crystal  space group  case  method  remark  result  measured
monoclinic C12H13NO  P21  -  r²SCAN+rVV10  -  conduction-band effective mass 2.40 m₀  -
tetragonal Cu3FeS4  I-42m  -  DFT-r2SCAN  -  volume magnetization μ_0M 0.25 T; spin polarization at E_F 79 %  -
tetragonal BiFeO6Sr2  I4/m  -  r²SCAN+U  -  mean atomic volume 13 Å³/atom  -
cubic AlFePtRu  F-43m  -  DFT-r2SCAN  -  formation energy -0.6 eV/atom  -
hexagonal GaN  -  complex of a Ca-for-Ga substitution and a C-for-N substitution  DFT-HSE06  C_N–Ca_Ga(+4) may not be converged  (+4/+2) level relative to the valence band maximum 0.66 eV; (+4/+2) level's depth below the conduction band minimum 2.54 eV  -
Bi2AuF12  P-1  -  r²SCAN+rVV10  -  shear modulus G 9.2 GPa; Young's modulus 24.1 GPa; Poisson coefficient 0.31; crystallographic density D_x 6.46 g/cm^3; B 18.9 GPa; A^U 2.8  -
tetragonal NiRh2Sn  I4/mmm  -  DFT-r2SCAN  -  plasma frequency 5.03 eV; rms band velocity at the Fermi level 4.81 ×10⁵ m/s; product of resistivity and mean free path 12.4 ×10⁻¹⁶ Ω m²; lowest free-carrier plasma energy 4.39 eV; Drude plasma energy (maximum over directions) 6.12 eV; resistivity × MFP along the best axis 9.32 ×10⁻¹⁶ Ω m²  -
orthorhombic Cl3Eu3LiO4Si  Pmna  -  DFT-r2SCAN  -  volume magnetization μ_0M 1.10 T  -
hexagonal AsBrHg3S4  P63mc  -  DFT-r2SCAN  -  position of the strongest Raman peak 255 cm⁻¹; strongest Raman peak area as % of total spectral area 44; Raman efficiency dS/dΩ of the most intense line 2800 ×10⁻⁹ per cm per sr; sum of the scattering efficiencies of all Raman lines 6400 ×10⁻⁹ per cm per sr; average ion-clamped dielectric constant 6.56  -
hexagonal Ba5FO12P3  P63/m  -  r²SCAN shifted to the HSE06 gap  -  direct-transition absorption onset at α = 1 × 10⁴ cm⁻¹ 7.59 eV; theoretical excess of the optical onset over the energy gap 0.68 eV; direct-transition absorption onset at α = 10 × 10⁴ cm⁻¹ 7.77 eV; coefficient of direct absorption for 589 nm light 0.00 per μm; η_max of an ideal 0.5 μm thick solar cell (direct transitions only) 0.0 %  -
LaVP2  Cmm2  -  r²SCAN+rVV10  -  net magnetic moment μ 0.0 μB/atom  -
monoclinic O2Si  C2  -0.8% equibiaxial strain in (010)  DFT-HSE06  -  theoretical lowest direct bandgap 7.516 eV  unstrained O2Si (P42/mnm): optical gap 8.75 eV (single crystal, 290 K, optical absorption threshold)
HfO2-WO3-BaO glass (27 mol% WO3 and 23 mol% BaO, balance HfO2)  -  -  r²SCAN+rVV10  a learned potential made the glass  glass-limit thermal conductivity at 300 K from Cahill's formula 0.62 W m-1 K-1; high-temperature amorphous limit of thermal conductivity (Cahill–Pohl) 0.65 W m-1 K-1; longitudinal sound velocity 3.53 km s⁻¹; shear wave velocity 1.81 km s⁻¹  -
orthorhombic AlN3W  Pmc21  -  SG4  -  50th-percentile optical transition energy 4.887 eV  -
Li4TaNb3O12  R3  -  DFT-r2SCAN  -  distance to the convex hull 1 meV/atom; cohesive energy per atom 6.22 eV/atom; crystallographic density D_x 5.34 g/cm^3; energy of formation including the spin-orbit interaction -2.832 eV/atom; binding energy per atom relative to free atoms (SOC included) 6.18 eV/atom  -
monoclinic CaO3Si  C2/m  -  DFT-r2SCAN  -  C46 4.4 GPa  -
monoclinic Ga2GeN4Zn  Pc  -  DFT-r2SCAN  -  BTE-calculated LTC along the a axis at 300 K using r2SCAN 86.97 W m-1 K-1; κ_L along b at 300 K (r2SCAN, phonon BTE) 87.66 W m-1 K-1; lattice thermal conductivity along the c axis at 300 K (BTE, r2SCAN) 97.36 W m-1 K-1; r2SCAN BTE mean free path Λ_50 at 50% thermal conductivity accumulation at 300 K 566.0 nm; direction-averaged phonon thermal conductivity of the isotopically pure crystal at 300 K from the Boltzmann transport equation with r2SCAN 98.77 W m-1 K-1; four-phonon scattering fraction for heat-carrying modes at 300 K from the Boltzmann transport equation with r2SCAN 3.6 %  -
monoclinic ordered In0.75Ga0.25P0.25Sb0.75  Pm  -  DFT-PBEsol  -  elastic-constant Debye temperature T_D 214.9 K  -
szomolnokite (FeSO4·H2O)  C2/c  -  HSE06+D3  D3 may have made this false  theoretical band gap 4.3 eV  -
CdN6  C2  +1.2% uniaxial strain along [100]  DFT-PBEsol  without LO-TO splitting  highest phonon wavenumber at q = 0 (without LO–TO splitting) 2172 cm⁻¹  -
cubic GaO4Ta  F-43m  -  mBEEF  -  formation energy -2.6 eV/atom  -
rhombohedral ordered In0.25Al0.75P0.5Sb0.5  R3m  -  DFT-HSE06  -  theoretical widest DOS gap near the Fermi level E_F 1.172 eV; theoretical energy of the lowest unoccupied state relative to the highest occupied state 1.172 eV  -
monoclinic CrLiNa3O6Sb  C2  -  r²SCAN+U  -  Weiss temperature -19 K  -
tetragonal Cu6EuP2  P4/mmm  -  DFT-r2SCAN  -  Eu-5d N(E_F) per eV per Eu atom 0.29; Eu-4f N(E_F) per eV per Eu atom 0.78; Cu-3d N(E_F) per eV per Cu atom 0.11; P-3p N(E_F) per eV per P atom 0.34  -
hexagonal Co2Ir3Ni (21-30) surface  P-62m  -  DFT-r2SCAN  -  surface energy 2.6 J/m²  -
chalcopyrite ZnGeP2  I-42d  -  DFT-r2SCAN  -  temperature derivative of thermal pressure in the a direction at 300 K 1.6 MPa/K; b-axis thermal pressure coefficient at 300 K 1.6 MPa/K; temperature derivative of thermal pressure in the c direction at 300 K 1.5 MPa/K  -
tetragonal CeGe3Ir  I4mm  -  MS1  -  net magnetic moment μ 0.2 μB/atom  -
příbramite (CuSbSe2)  Pnma  Te on Sb's site  DFT-HSE06  further charges may be stable  (+1/-1) level relative to the valence band maximum 0.56 eV; (+1/-1) level's depth below the conduction band minimum 0.64 eV  -
tetragonal NbPd3(001) deposited on kesterite Cu2ZnSnS4(100)  -  -  r²SCAN+rVV10  -  minimum distance across the interface d_min 2.40 Å; interfacial dipole -0.165 eV  -
orthorhombic FNiO2  C2221  -  DFT-HSE06  -  theoretical band gap 0.0 eV  -
monoclinic CeO6Rb3Y2  C2/m  -  r²SCAN+U  -  average Bader volume of Rb 23.6 Å^3; average Bader volume of Ce 18.3 Å^3; average Bader volume of Y 13.0 Å^3; average Bader volume of O 16.3 Å^3  -
monoclinic Ca3Fe2Ge4  C2/m  -  DFT-r2SCAN  -  shear modulus G 42.0 GPa; Young's modulus 102 GPa; Poisson coefficient 0.22; crystallographic density D_x 4.67 g/cm^3; B 59.2 GPa; A^U 0.57  -